First-principles data

According to r²SCAN, B2 FeRh (space group No. 221) has a zero-point volume expansion of 0.38 % of volume, a 300 K volume of 13.52 Å3/atom, a theoretical density at a temperature of 300 K of 9.75 g/cm^3, a B$_{static}$ of 215 GPa, a 0 K bulk modulus of 212 GPa and a 300 K bulk modulus of 207 GPa. Experimentally, it has a volume of 13.41 Å³/atom (diffraction).